compound	symmetry	method	optical birefringence	RI	experiment
monoclinic Cs₃BiBr₆	P2₁/c	r2SCAN, of the electrons alone	0.026	1.755	-
orthorhombic AsTe₂O₆F	Pmn2₁	r2SCAN, of the electrons alone, at long wavelengths	0.135	1.962	-
trigonal Li₂Mg₅Ge₂Te₈	P3̄m1	r2SCAN, of the electrons alone, at long wavelengths	0.342	3.254	-
B2SO6	C2	r2SCAN, of the electrons alone, at long wavelengths	0.073	1.588	-
KBiTi2O6	C2/m	HSE06, of the electrons alone, at long wavelengths	0.664	1.966	-
monoclinic Al(N₃)Cl₂	C2/m	r2SCAN, of the electrons alone, at long wavelengths	0.212	1.680	-
Pb5Bi2O4F8	P-1	r2SCAN, of the electrons alone, at long wavelengths	0.129	1.984	-
monoclinic ScTeCl	C2/m	r2SCAN, of the electrons alone, at long wavelengths	0.648	2.451	-
monoclinic PbNi(CN)₄	P2/c	r2SCAN, of the electrons alone	0.295	1.890	-
trigonal In₂S₃	-	r2SCAN, of the electrons alone, at long wavelengths	0.354	2.615	In2S3 (γ, P-3m1): refractive index = 3.06 (300 K, As-doped)
monoclinic LiAsTe₂	C2/c	r2SCAN, of the electrons alone, at long wavelengths	1.102	4.460	-
triclinic SrGa₂SiS₆	P1	r2SCAN, of the electrons alone, at long wavelengths	0.090	2.281	-
MgSe2O5	Pbcn	HSE06, of the electrons alone, at long wavelengths	0.030	1.803	-
hexagonal Na₂CO₃	P6₃/mmc	HSE06, of the electrons alone, at long wavelengths	0.127	1.461	Na2CO3 (C2/m): refractive index = 1.53
orthorhombic RaHfSeS₂	Ima2	r2SCAN, of the electrons alone, at long wavelengths	0.027	2.897	-
tetragonal ZrO(ClO₂)₂	P4bm	r2SCAN, of the electrons alone, at long wavelengths	0.079	1.759	-
monoclinic NaInSi₂O₆	C2/c	HSE06, of the electrons alone, at long wavelengths	0.007	1.666	refractive index = 1.693 (at 589 nm, petrographic microscope)
orthorhombic Cs₂CdSn₄	Imm2	r2SCAN, of the electrons alone, at long wavelengths	1.058	2.708	-
Cs2NaBiCl6	P-3m1	r2SCAN, of the electrons alone	0.009	1.723	-
tetragonal Bi₄Te₂O₉Br₂	P4mm	r2SCAN, of the electrons alone, at long wavelengths	0.261	2.460	-
delafossite CuAlO₂	R3̄m	HSE06, of the electrons alone, at long wavelengths	0.260	2.136	-
monoclinic ZnBr₃Cl	C2/c	r2SCAN, of the electrons alone, at long wavelengths	0.737	1.980	-
LaO(IO3)	Cc	r2SCAN, of the electrons alone, at long wavelengths	0.074	2.102	-
cubic Cs₂CaGeF₆	Fm3̄m	HSE06, of the electrons alone, at long wavelengths	0.000	1.575	-